r2SCAN predicts that NaBH4 (Pnma) (remark: without LO-TO splitting) has a highest zone-center phonon frequency of 2469 cm-1. Measurements on NaBH4 (crystalline NaBH4, Fm-3m) find a highest zone-centre phonon of 2330 cm⁻¹ (powder, Raman spectroscopy). PBEsol predicts that Ti2Ta2Ru (I4/mmm) (remark: without LO-TO splitting) has a highest zone-center phonon frequency of 311 cm-1.